Compound, Space group, System, expt., Method, Remark, Result
AlTaC2, "R-3m, #166", -, -, PET-MAD-S 1.6 (machine-learned potential), -, C44 137.4 GPa; Poisson's ratio νH in the Hill approximation 0.224; polycrystalline longitudinal sound velocity 7.214 km s⁻¹; transverse elastic wave velocity in the polycrystal 4.304 km s⁻¹; Debye temperature from elastic wave velocities 649.1 K
CaInAl2As, P3m1, -, -, PBE, -, density of states within about 0.4 eV of the Fermi energy 0.366 states/eV per atom
SnHfSi2O8, "C2, #5", -, -, HSE06@PBE, -, theoretical minimum direct band gap 5.174 eV
LiSiON, Pca21, -, -, r2SCAN, -, volumetric mass density 2.76 g/cc; decomposition energy ΔEd (compound minus competing phases) -15 meV per atom; cohesive energy Ec 5.51 eV/atom
AgAl, "R-3m, #166", "+2.4% uniaxial strain along [0001], other dimensions held", -, SevenNet-0 (machine-learned potential), -, strain energy 4.944 meV per atom; axial stress under uniaxial loading (tensile positive) 3.655 GPa
NaAuHfF6, "P-6, #174", -, -, r2SCAN, -, volumetric mass density 7.74 g/cc; cohesive energy Ec 4.78 eV/atom
YMg2Ga2, "P4/mmm, #123", -, -, r2SCAN, -, volumetric mass density 4.32 g/cc; decomposition energy ΔEd (compound minus competing phases) 46 meV per atom; cohesive energy Ec 3.06 eV/atom; density of states at the Fermi level 0.39 per eV per atom
rocksalt thorium monophosphide, -, -, -, "phonons alone in PBEsol, at 300 K", -, electron mean free path at 300 K 10.1 nm
HfRu3, "Pm-3m, #221", -, -, LDA, -, density of states within about 0.2 eV of the Fermi energy 1.088 states/eV per atom; average Fermi velocity 4.643 10⁵ m/s
LuYAg2, "Fm-3m, #225", -, -, PBEsol with the coupling to phonons, -, electronic specific heat coefficient γ 6.66 mJ/(mol K²)
ScAu2Zn, Fm-3m, -, -, r2SCAN, -, volumetric mass density 12.05 g/cc; decomposition energy ΔEd (compound minus competing phases) 30 meV per atom; cohesive energy Ec 3.73 eV/atom; density of states at the Fermi level 0.45 per eV per atom
CaFeOS, "P63mc, #186", -, -, HSE06, -, theoretical minimum direct energy gap 3.00 eV
NaAu(IO3)4, P1, -, -, PBE, -, volumetric mass density 4.95 g/cc; decomposition energy ΔEd (compound minus competing phases) 6 meV per atom; cohesive energy Ec 3.00 eV/atom
Pa3Sb4, I-43d, -, -, PBEsol, -, formation energy per atom -0.53 eV/atom
silver chromium diselenide (AgCrSe2), "R3m, #160", -, "volume = 20.66 Å³/atom (4 K, diffraction)", r2SCAN, -, atomic volume 21.2 Å³ per atom
NiCoO2, "R-3m, #166", -, -, HSE06, -, theoretical band-gap energy 3.60 eV
CuNiO2, "I41/amd, #141", -, -, r2SCAN, -, volumetric mass density 6.88 g/cc; decomposition energy ΔEd (compound minus competing phases) 83 meV per atom; cohesive energy Ec 4.44 eV/atom
TaWMo2, "P2/m, #10", -, -, MACE-MPA-0 (machine-learned potential), -, bulk modulus K 320 GPa
Ta2NbCN2, "Amm2, #38", -, -, LDA, doubtful: it includes the strain energy of another functional's geometry, formation energy per atom -1.19 eV/atom
SmBiPo, "P4/nmm, #129", -, -, the free ion's multiplets, -, effective magnetic moment of the free f ion at 300 K 1.6 μB
calcium oxide (CaO), -, at 4 GPa, "CaO (Fm-3m) at ambient pressure: Young's modulus = 200 GPa (ceramic); CaO (lime, Fm-3m) at ambient pressure: shear modulus = 81.2 GPa (298 K), C12 = 60 GPa (single crystal, 298 K); CaO (rock salt, Fm-3m) at ambient pressure: C11 = 221.89 GPa (298 K, sound velocities)", LDA, -, directional harmonic mean hole mass ⟨1/mh*⟩⁻¹ 0.788 m_e; arithmetic mean of the Voigt and Reuss shear moduli 94.21 GPa; E_VRH 233.0 GPa; C11 303.7 GPa; C12 69.17 GPa
zinc germanium nitride (ZnGeN2), "I-42d, #122", -, -, "r²SCAN, averaged at 300 K", -, avg. mh* 0.86 m_e
Cs2ZnTi2O6, "C2221, #20", -, -, r2SCAN, -, volumetric mass density 4.24 g/cc; decomposition energy ΔEd (compound minus competing phases) 15 meV per atom; cohesive energy Ec 5.31 eV/atom
Rb5Mn6F17, Cmmm, -, -, r²SCAN+U, -, maximum on-site magnetic moment 4.25 μB; net magnetization 0.00 T; FM stabilisation energy against the most favourable competing order -27 meV per magnetic atom